Calculated properties

[PBEsol+DMFT] A15 Mo3Sn [Pm-3n]: electronic heat capacity coefficient = 6.376 mJ/(mol K²)
[PBEsol+DMFT] α-VSr2O4 [I4/mmm], biaxially strained by +3% in the (001) plane: electronic heat capacity coefficient = 37.128 mJ/(mol K²)
[first-order quasi-harmonic phonons in HSE06 (with r2SCAN's k-mesh correction)] ZnTeO4 [P2/c]: α_L (directional avg., 300 K, HSE06) = 11.6 ppm/K, average linear CTE (300–1000 K, HSE06) = 13.0 ppm/K, Grüneisen γ (300 K, HSE06) = 1.55, HSE06-calculated thermal pressure slope α_V·K_T at 300 K = 4.17 MPa/K, HSE06 bulk modulus (Reuss average) at 300 K = 112.3 GPa, C_p(300 K) from HSE06 = 111.6 J/(mol K)
[r²SCAN] IrZr2 [I4/mcm]: ΔE_hull = 33 meV atom⁻¹, cohesive energy = 6.90 eV atom⁻¹, N(E_F) = 0.97 per eV per atom, unenhanced Sommerfeld coefficient γ = 6.87 mJ/(mol K²), ρ = 10.19 g/cm^3, ΔE_f with SOC = -0.733 eV atom⁻¹; vs measured: Sommerfeld coefficient 17.4 mJ/(mol K²) (by heat capacity, on a polycrystal)